Compound & Symmetry & System & Method & Result & measured \\
\hline
GaZr4N2 & Cmcm & - & DFT (r2SCAN) & energy above hull (E_hull) 35 meV per atom; cohesive energy of the solid 6.40 eV per atom; density of states at the Fermi level 0.34 per eV per atom; bare Sommerfeld coefficient 5.60 mJ/(mol K²); mass density 7.01 g/cc & - \\
Zn8RhSc3 & R3m & - & DFT (r2SCAN) & energy above hull (E_hull) 46 meV per atom; cohesive energy of the solid 2.87 eV per atom; density of states at the Fermi level 0.41 per eV per atom; bare Sommerfeld coefficient 11.5 mJ/(mol K²); mass density 6.77 g/cc & - \\
orthorhombic perovskite samarium nickel oxide (SmNiO3) & - & - & DFT (r2SCAN) & energy above hull (E_hull) 0.0 meV per atom; density of states at the Fermi level 0.11 per eV per atom; bare Sommerfeld coefficient 1.30 mJ/(mol K²); mass density 7.88 g/cc; M_tot (excl. 4f) 1 μB per formula unit & - \\
RuGdGe2 & P21/m & - & PBEsol+DMFT & Sommerfeld parameter γ 3.644 mJ/(mol K²) & - \\
PtAuSn2 & Pmmn & - & DFT (r2SCAN) & energy above hull (E_hull) 62 meV per atom; cohesive energy of the solid 4.21 eV per atom; density of states at the Fermi level 0.36 per eV per atom; bare Sommerfeld coefficient 3.44 mJ/(mol K²); mass density 11.91 g/cc; DFT+SOC formation energy -0.289 eV per atom & - \\
Ni3PdCo & Imm2 & uniaxial strain ε = +1.2% along [001] & PBEsol+DMFT & Sommerfeld parameter γ 134.45 mJ/(mol K²) & - \\
L12 trinickel aluminide (Ni3Al) & - & uniaxial strain ε = -1.6% along [111] & PBEsol+DMFT & Sommerfeld parameter γ 20.320 mJ/(mol K²) & unstrained Ni3Al (Cu3Au type, Pm-3m): Sommerfeld coefficient 26 mJ/(mol K²) \\
Zr2O & P-3m1 & - & DFT (PBEsol) & lowest zone-center optical phonon frequency (negative if imaginary) 107.2 cm^-1; directionally averaged linear coefficient of thermal expansion (CTE) at 300 K 7.449 10⁻⁶/K; CTE perpendicular to c at 300 K 5.471 10⁻⁶/K; αc at 300 K 11.40 10⁻⁶/K; Grüneisen parameter at 300 K 1.645; molar heat capacity at constant pressure and 300 K 67.92 J/(mol K) & - \\
Ba4CaF10 & I4/m & - & DFT (r2SCAN) & S_vib(50 K) 39 J/(mol K); S_vib(100 K) 140 J/(mol K); S_vib(200 K) 326 J/(mol K); S_vib(298 K) 458 J/(mol K); S_vib(600 K) 708 J/(mol K); S_vib(1000 K) 897 J/(mol K) & - \\
In3Pd5 & Cmmm & - & DFT (r2SCAN) & energy above hull (E_hull) 4 meV per atom; cohesive energy of the solid 4.04 eV per atom; density of states at the Fermi level 0.44 per eV per atom; bare Sommerfeld coefficient 8.24 mJ/(mol K²); mass density 10.88 g/cc & - \\
Co3Zr2Ge & P63/mmc & - & DFT (r2SCAN) & energy above hull (E_hull) 95 meV per atom; cohesive energy of the solid 5.28 eV per atom; density of states at the Fermi level 0.75 per eV per atom; bare Sommerfeld coefficient 10.68 mJ/(mol K²); mass density 8.48 g/cc & - \\
C4H6CdClN2O4P & P-1 & - & r2SCAN+rVV10 & constant-volume heat capacity (Cv, 50 K) 49 J/(mol K); constant-volume heat capacity (Cv, 100 K) 108 J/(mol K); constant-volume heat capacity (Cv, 200 K) 175 J/(mol K); constant-volume heat capacity (Cv, 298 K) 226 J/(mol K); constant-volume heat capacity (Cv, 600 K) 331 J/(mol K); constant-volume heat capacity (Cv, 1000 K) 391 J/(mol K) & - \\
CdLa2O4 & Pnma & - & r2SCAN, harmonic, at constant volume & harmonic heat capacity at 298 K by r2SCAN 149.8 J/(mol K) & - \\
OsLa3Si2 & Pnma & - & a learned potential, harmonic, at constant volume, without any electrons' part, on a structure that the potential relaxed and DFT didn't & lattice specific heat Cv at 298 K (harmonic phonons, ML potential) 142.2 J/(mol K) & - \\
InAlAg2O4 & C2/m & - & DFT (r2SCAN) & directionally averaged linear coefficient of thermal expansion (CTE) at 300 K 6.343 10⁻⁶/K; Grüneisen parameter at 300 K 1.057; molar heat capacity at constant pressure and 300 K 157.68 J/(mol K); entropy (298.15 K) 179.92 J/(mol K) & - \\
nickel diselenide (NiSe2) & P-3m1 & - & PBEsol+DMFT & Sommerfeld parameter γ 3.849 mJ/(mol K²) & NiSe2 (Pa-3): Sommerfeld coefficient 8.49 mJ/(mol K²) (by heat capacity) \\
Ga2Ti5Si2 & Cmce & - & DFT (r2SCAN) & energy above hull (E_hull) 68 meV per atom; cohesive energy of the solid 4.89 eV per atom; density of states at the Fermi level 0.71 per eV per atom; bare Sommerfeld coefficient 15.03 mJ/(mol K²); mass density 5.04 g/cc & - \\
Sn4Zn3Ba2Ge & P-4m2 & - & DFT (r2SCAN) & energy above hull (E_hull) 34 meV per atom; cohesive energy of the solid 2.96 eV per atom; density of states at the Fermi level 0.26 per eV per atom; bare Sommerfeld coefficient 6.2 mJ/(mol K²); mass density 6.45 g/cc; DFT+SOC formation energy -0.422 eV per atom & - \\
CuPtBa4 & P2/m & - & r2SCAN+rVV10 & energy above hull (E_hull) 67 meV per atom; cohesive energy of the solid 3.49 eV per atom; density of states at the Fermi level 0.78 per eV per atom; bare Sommerfeld coefficient 10.98 mJ/(mol K²); mass density 4.99 g/cc; DFT+SOC formation energy -0.271 eV per atom & - \\
Ti4N5 & I4/m & - & DFT (r2SCAN) & energy above hull (E_hull) 43 meV per atom; cohesive energy of the solid 6.47 eV per atom; density of states at the Fermi level 0.22 per eV per atom; bare Sommerfeld coefficient 4.77 mJ/(mol K²); mass density 4.74 g/cc & - \\
ScRh3 & Pm-3m & - & DFT (r2SCAN) & S_vib(50 K) 10.0 J/(mol K); S_vib(100 K) 41.2 J/(mol K); S_vib(200 K) 95.2 J/(mol K); S_vib(298 K) 132.0 J/(mol K); S_vib(600 K) 199.6 J/(mol K); S_vib(1000 K) 250.0 J/(mol K) & - \\
CaNi2Rh3 & P6/mmm & - & DFT (r2SCAN) & energy above hull (E_hull) 96 meV per atom; cohesive energy of the solid 4.75 eV per atom; density of states at the Fermi level 1.04 per eV per atom; bare Sommerfeld coefficient 14.64 mJ/(mol K²); mass density 8.34 g/cc & - \\
Ni2Ca3Si7 & Cmmm & - & DFT (r2SCAN) & energy above hull (E_hull) 138 meV per atom; cohesive energy of the solid 4.40 eV per atom; density of states at the Fermi level 0.44 per eV per atom; bare Sommerfeld coefficient 12.5 mJ/(mol K²); mass density 3.55 g/cc & - \\
YLa4As5 & I4/m & - & r2SCAN+rVV10 & energy above hull (E_hull) 18 meV per atom; cohesive energy of the solid 5.47 eV per atom; density of states at the Fermi level 0.03 per eV per atom; bare Sommerfeld coefficient 0.8 mJ/(mol K²); mass density 5.95 g/cc & - \\
AuPdGd2Se5 & P-1 & - & PET-OMat, harmonic, on a structure that the potential relaxed and DFT didn't & upper-to-lower edge frequency ratio of the lowest phonon band gap (machine-learning potential, 1 if no gap) 1; ZPE (MLIP) 23.2 meV per atom; vibrational entropy at 298 K from a machine-learning potential 372.6 J/(mol K) & - \\
Al5Co6W & Cmmm & - & DFT (r2SCAN) & energy above hull (E_hull) 25 meV per atom; cohesive energy of the solid 4.95 eV per atom; density of states at the Fermi level 0.34 per eV per atom; bare Sommerfeld coefficient 9.6 mJ/(mol K²); mass density 7.82 g/cc; DFT+SOC formation energy -0.421 eV per atom & - \\
Zn3AuNi2Zr2Hf & Amm2 & - & DFT (r2SCAN) & energy above hull (E_hull) 5 meV per atom; cohesive energy of the solid 4.35 eV per atom; density of states at the Fermi level 0.56 per eV per atom; bare Sommerfeld coefficient 11.88 mJ/(mol K²); mass density 9.91 g/cc; DFT+SOC formation energy -0.480 eV per atom & - \\
lutetium dititanate (Lu2Ti2O7) & C2/m & - & DFT (r2SCAN) & S_vib(50 K) 18 J/(mol K); S_vib(100 K) 62 J/(mol K); S_vib(200 K) 151 J/(mol K); S_vib(298 K) 226 J/(mol K); S_vib(600 K) 389 J/(mol K); S_vib(1000 K) 522 J/(mol K) & - \\
Mo2TaZr & Imm2 & - & DFT (r2SCAN) & energy above hull (E_hull) 93 meV per atom; cohesive energy of the solid 6.28 eV per atom; density of states at the Fermi level 0.78 per eV per atom; bare Sommerfeld coefficient 7.36 mJ/(mol K²); mass density 10.94 g/cc; DFT+SOC formation energy -0.060 eV per atom & - \\
Mo5Ge3 & I4/mcm & - & DFT (r2SCAN) & S_vib(50 K) 15.2 J/(mol K); S_vib(100 K) 68.8 J/(mol K); S_vib(200 K) 170.4 J/(mol K); S_vib(298 K) 241.6 J/(mol K); S_vib(600 K) 376.0 J/(mol K); S_vib(1000 K) 476.8 J/(mol K) & - \\
ordered BaTe0.2Se0.8 & Immm & - & r2SCAN+rVV10 & S_vib(50 K) 16.4 J/(mol K); S_vib(100 K) 41.4 J/(mol K); S_vib(200 K) 73.2 J/(mol K); S_vib(298 K) 92.6 J/(mol K); S_vib(600 K) 127.0 J/(mol K); S_vib(1000 K) 152.4 J/(mol K) & - \\
Rh4Y3Ge4 & Immm & - & DFT (r2SCAN) & energy above hull (E_hull) 27 meV per atom; cohesive energy of the solid 5.49 eV per atom; density of states at the Fermi level 0.45 per eV per atom; bare Sommerfeld coefficient 11.6 mJ/(mol K²); mass density 7.77 g/cc & - \\